Simulation summary

| Formula | Space group | System | experiment | Theory | Remark | Result |
|---|---|---|---|---|---|---|
| Ga2Al3P3As2 | R3m | - | - | PBEsol | - | CBM effective mass 0.35 m_e |
| LiLaAmSbO6 | P-1 | - | - | HSE06 | - | computed direct gap Eg^dir 3.19 eV |
| FrIBr2 | R-3m | - | - | r2SCAN+rVV10 | - | number of 5p electrons per iodine atom in filled states 4.9; centre of gravity of the occupied I 5p states with respect to the top of the valence band -1.85 eV; number of 4p electrons per bromine atom in filled states 5.5; centre of gravity of the occupied Br 4p states with respect to the top of the valence band -1.72 eV |
| Mo4C3 | Pmn21 | no spin | - | r2SCAN | - | heat of formation -0.07 eV/atom |
| Mg2HfZrN4 | P2/m | - | - | r2SCAN | - | density-of-states mass of conduction electrons 0.92 m_e; Nc at room temperature 2.2e+19 per cm³; E_CB2 − E_CB1 0.00 eV; valence-band hole effective mass 0.87 m_e; hole density-of-states effective mass 2.0 m_e; effective density of states in the valence band at room temperature 7.2e+19 per cm³ |
| C5H12BaCl2O11P2 | C2/m | - | - | r2SCAN+rVV10 | - | number of 3p electrons per phosphorus atom in filled states 1.4; centre of gravity of the occupied P 3p states with respect to the top of the valence band -5.39 eV; number of 2p electrons per oxygen atom in filled states 4.9; centre of gravity of the occupied O 2p states with respect to the top of the valence band -2.85 eV; number of 3p electrons per chlorine atom in filled states 5.1; centre of gravity of the occupied Cl 3p states with respect to the top of the valence band -2.34 eV |
| Cd3HgTe4 | R3m | 2 GPa | Cd0.75Hg0.25Te (alloy, F-43m): optical gap 1.15 eV (film, electrodeposited as x = 0.72, annealed at 300 C with Hg loss, optical absorption) | HSE12 | - | computed energy gap 1.33 eV |
| Mo2InGaO6 | Pm | - | - | r2SCAN | - | density of states N(E) averaged over approximately EF ± 0.2 eV 0.088 states/eV per atom; largest on-site spin moment 1.322 μB |
| β-Ga2O3 | - | Ni_i diffusion, q = +1, unpaired electrons: 1 | - | RPA+ on HSE06's orbitals | this method missed its lab check | Em along [0 1 0] 0.08 eV |
| CuSiO3 | Pmma | - | CuSiO3 (dehydrated dioptase, R-3): band gap 3.52 eV (powder, 300 K, UV-VIS reflectance) | DD-RSH-CAM | not the ground state; doubtful | computed largest energy gap near the Fermi level 6.948 eV |
| Ba2Cu3O4I2 | I4/mmm | - | - | r2SCAN | - | total magnetic moment per atom 0.08 Bohr magnetons per atom |
| MnRhTaO6 | P42nm | - | - | r2SCAN+U | - | compression modulus 246 GPa |
| Ca4AsNSe | I4mm | p-type conduction | - | HSE06 with spin–orbit coupling | - | thermopower at 900 K for a doping level of 1e+18 cm⁻³ 631 μV/K; thermopower at 900 K for a doping level of 1e+19 cm⁻³ 434 μV/K; thermopower at 900 K for a doping level of 1e+20 cm⁻³ 247 μV/K; thermopower at 900 K for a doping level of 1e+21 cm⁻³ 105 μV/K |
| Ti5Ru | P4/mmm | - | - | r2SCAN | metallic, and in good metals electrons carry most of the heat | electron thermal conductivity ke at room temperature (WF law) 13 W m-1 K-1; ratio of bulk to shear moduli (K/G) 2.16; vl 6.10 km/s; shear-wave speed cs 3.26 km/s; average acoustic velocity 3.64 km/s; TD 427 K; minimal lattice thermal conductivity (k_min) 1.1 W m-1 K-1 |
| γ-GeSe | P63mc | holes | - | r2SCAN with spin–orbit coupling | The undoped crystal's own electrons and holes change the coefficient by 10 μV/K or more up to 10¹⁹ per cm³ at 300 K, up to 10²⁰ at 600 K and up to 10²⁰ at 900 K, and the second set's often at heavier doping and lower temperature too. Those values, of which some even have their sign reversed, hang on the gap, and on giving electrons and holes the same relaxation time. r2SCAN usually makes a gap too narrow. HSE06 gives these bands a gap of 0.21 eV | thermopower at 600 K for a doping level of 1e+18 cm⁻³ -93 μV/K; thermopower at 600 K for a doping level of 1e+19 cm⁻³ -53 μV/K; thermopower at 600 K for a doping level of 1e+20 cm⁻³ 115 μV/K |
| Mg2CrO4 | C2/c | - | - | r2SCAN with spin–orbit coupling | - | magneto-crystalline anisotropy energy E_MCA 0.083 meV per magnetic atom; μ₀H_a 1.4 T; magnetic hardness parameter 1.49; theoretical maximum energy product 21 kJ/m³; spin magnetisation 0.32 T |
| Co3B | Pnma | (1 0 0) facet, d_slab = 12.7 Å | - | r2SCAN | - | total magnetic moment per atom 1.12 Bohr magnetons per atom |
| CaPdGa2Ge | I4mm | (1 0 0) facet, d_slab = 4.1 Å | - | PBEsol+SOC | doubtful | density of states N(E) averaged over approximately EF ± 0.2 eV 0.486 states/eV per atom |
| SrRhPdSnSb | P4/nmm | - | - | r2SCAN | - | plasma frequency 4.24 eV; rms band velocity at the Fermi level 5.81 ×10⁵ m/s; product of electrical resistivity ρ and carrier mean free path λ 16.3 ×10⁻¹⁶ Ω m²; ωp,min 2.39 eV; largest principal plasma frequency 4.92 eV; product of resistivity and electron mean free path along the most favourable axis 12.1 ×10⁻¹⁶ Ω m² |
| Pd2Sn3 | P63/mmc | (10-10)-plane biaxial strain: -4.5% | - | HSE06 | - | V/N 20.7 Å³/atom |
| TeO2 | P-421m | - | TeO2 (P41212): formation enthalpy -77.69 kcal/mol (298 K) | RPA@r2SCAN | - | heat of formation -1.08 eV/atom |
| NdVO3 | P-1 | - | - | r2SCAN+U | - | C45 -2.2 GPa; C46 -1.8 GPa; C56 0.7 GPa |
| SrPd3Tl2 | P6/mmm | - | - | r2SCAN | - | V/N 21.9 Å³/atom |
| Zr3GeO8 | I-42m | fluorine dopant on an oxygen site (F_O), Wyckoff position 8i (0.21, 0.21, 0.41), at the chemical potential limit that most favours the defect | - | r2SCAN with HSE06 band edges | further charges may be stable | E_form (EF at midgap) 0.25 eV |